Sr-Au-Ga compound Sr$_{5}$Au$_{2}$Ga (I4/mcm) by r2SCAN → energy above the hull (EAH) 12 meV/atom, crystal binding energy relative to isolated atoms 2.89 eV per atom, electronic DOS g(E$_{F}$) 0.62 per eV per atom, Sommerfeld constant without mass enhancement 11.76 mJ/(mol K²), crystallographic density D$_{x}$ 5.50 g/cc, heat of formation with spin-orbit effects included -0.563 eV per atom
GaAl$_{2}$PAs$_{2}$ (P3m1) by PBEsol → entropy at 298.15 K 164.40 J/(mol K)
Ru-Al compound RuAl$_{2}$ (I4/mmm) by PBEsol+DMFT → Sommerfeld coefficient γ 0.645 mJ/(mol K²)
AgTeCl (C2/m) by r2SCAN+rVV10 → energy above the hull (EAH) 110 meV/atom, crystal binding energy relative to isolated atoms 2.67 eV per atom, electronic DOS g(E$_{F}$) 0.34 per eV per atom, Sommerfeld constant without mass enhancement 2.40 mJ/(mol K²), crystallographic density D$_{x}$ 5.21 g/cc, heat of formation with spin-orbit effects included -0.342 eV per atom
barium cobalt copper phosphide (BaCoCuP$_{2}$) (I-4m2) by PBEsol+DMFT → Sommerfeld coefficient γ 11.285 mJ/(mol K²)
niobium boride (NbB) (Fm-3m) by PBEsol+DMFT → Sommerfeld coefficient γ 1.024 mJ/(mol K²) [experiment: NbB (Cmcm): Sommerfeld coefficient = 1.55 mJ/(mol K²)]
a-GeTeSe (atomic ratio Ge:Te:Se = 33:8:59) by r2SCAN+rVV10 (remark: a learned potential made the glass) → vibrational entropy S$_{vib}$ at 300 K 4.88 k_B per atom, vibrational zero-point energy 27.6 meV/atom
Hf2Zr3P2Te4 (R-3m) by r2SCAN+rVV10 → energy above the hull (EAH) 19 meV/atom, crystal binding energy relative to isolated atoms 5.63 eV per atom, electronic DOS g(E$_{F}$) 0.25 per eV per atom, Sommerfeld constant without mass enhancement 6.6 mJ/(mol K²), crystallographic density D$_{x}$ 7.79 g/cc, heat of formation with spin-orbit effects included -1.223 eV per atom
delafossite PdCoO$_{2}$ (R-3m) by PBEsol+DMFT → Sommerfeld coefficient γ 1.436 mJ/(mol K²) [experiment: Sommerfeld coefficient = 1.28 mJ/(mol K²)]
La-Rh-Cu-Sn compound LaRhCuSn$_{2}$ (P4/nmm) by r2SCAN → energy above the hull (EAH) 11 meV/atom, crystal binding energy relative to isolated atoms 4.62 eV per atom, electronic DOS g(E$_{F}$) 0.49 per eV per atom, Sommerfeld constant without mass enhancement 5.75 mJ/(mol K²), crystallographic density D$_{x}$ 8.26 g/cc, heat of formation with spin-orbit effects included -0.663 eV per atom
Sc$_{4}$C$_{2}$AsS (P-6m2) by r2SCAN → energy above the hull (EAH) 64 meV/atom, crystal binding energy relative to isolated atoms 5.91 eV per atom, electronic DOS g(E$_{F}$) 0.12 per eV per atom, Sommerfeld constant without mass enhancement 2.24 mJ/(mol K²), crystallographic density D$_{x}$ 4.08 g/cc
Ni-Pt-Ag compound NiPt$_{2}$Ag (R-3m) by r2SCAN → energy above the hull (EAH) 20 meV/atom, crystal binding energy relative to isolated atoms 4.81 eV per atom, electronic DOS g(E$_{F}$) 0.66 per eV per atom, Sommerfeld constant without mass enhancement 6.28 mJ/(mol K²), crystallographic density D$_{x}$ 15.64 g/cc, heat of formation with spin-orbit effects included -0.073 eV per atom
TiAl3-type NbGa$_{3}$ by PBEsol+DMFT → Sommerfeld coefficient γ 1.584 mJ/(mol K²)
ZrHfO4 (I41/a) by PET-OMAD-S (machine-learned potential) → average linear thermal expansion coefficient at 300 K 10.50 ppm/K, in-plane (⊥ c) coefficient of linear thermal expansion at 300 K 8.366 ppm/K, α$_{c}$ at 300 K 14.77 ppm/K, heat-capacity-weighted average of the mode Grüneisen parameters at 300 K 1.923, C$_{p}$(300 K) 116.82 J/(mol K), entropy at 298.15 K 117.48 J/(mol K)
cobalt ruthenium selenide (Co$_{8}$RuSe$_{8}$) (Fm-3m) by r2SCAN → energy above the hull (EAH) 80 meV/atom, crystal binding energy relative to isolated atoms 4.01 eV per atom, electronic DOS g(E$_{F}$) 0.40 per eV per atom, Sommerfeld constant without mass enhancement 16.0 mJ/(mol K²), crystallographic density D$_{x}$ 7.04 g/cc
CuCo2O4 (Imma) by r2SCAN+U → phonon entropy S$_{ph}$(50 K) 3.5 J/(mol K), phonon entropy S$_{ph}$(100 K) 18.2 J/(mol K), phonon entropy S$_{ph}$(200 K) 63.0 J/(mol K), phonon entropy S$_{ph}$(298 K) 107.8 J/(mol K), phonon entropy S$_{ph}$(600 K) 210.0 J/(mol K), phonon entropy S$_{ph}$(1000 K) 294.0 J/(mol K)
Ti-Al compound Ti$_{3}$Al (P6$_{3}$/mmc) by PBEsol+DMFT → Sommerfeld coefficient γ 7.808 mJ/(mol K²)
nickel aluminum gallium silicide (Ni$_{18}$Al$_{4}$GaSi) (I4/mmm) by PBEsol+DMFT → Sommerfeld coefficient γ 108.79 mJ/(mol K²)
TiCo2As2 (P-3m1), +1.5% uniaxial strain along [1-100] by PBEsol+DMFT → Sommerfeld coefficient γ 14.175 mJ/(mol K²)
NbMoW$_{2}$Ru$_{4}$Co$_{8}$ (I4mm), at 2.5 GPa by PBEsol+DMFT → Sommerfeld coefficient γ 36.40 mJ/(mol K²)
Ca-Rh-Al compound CaRhAl$_{5}$ (P4/mmm) by r2SCAN → energy above the hull (EAH) 89 meV/atom, crystal binding energy relative to isolated atoms 4.14 eV per atom, electronic DOS g(E$_{F}$) 0.30 per eV per atom, Sommerfeld constant without mass enhancement 4.97 mJ/(mol K²), crystallographic density D$_{x}$ 3.64 g/cc
lithium uranium molybdenum oxide (Li$_{2}$UMo$_{2}$O$_{10}$) (P-1) by r2SCAN → molar heat capacity at constant volume at 50 K 61 J/(mol K), molar heat capacity at constant volume at 100 K 140 J/(mol K), molar heat capacity at constant volume at 200 K 234 J/(mol K), molar heat capacity at constant volume at 298 K 282 J/(mol K), molar heat capacity at constant volume at 600 K 340 J/(mol K), molar heat capacity at constant volume at 1000 K 362 J/(mol K)
zirconium cobalt phosphide (ZrCo$_{4}$P$_{2}$) (P4$_{2}$/mnm), (001)-oriented surface, 8.7 Å film by PBEsol+DMFT → Sommerfeld coefficient γ 36.603 mJ/(mol K²)
Ti$_{6}$C$_{4}$P (Cmcm) by r2SCAN → energy above the hull (EAH) 0.0 meV/atom, crystal binding energy relative to isolated atoms 6.71 eV per atom, electronic DOS g(E$_{F}$) 0.21 per eV per atom, Sommerfeld constant without mass enhancement 5.5 mJ/(mol K²), crystallographic density D$_{x}$ 4.76 g/cc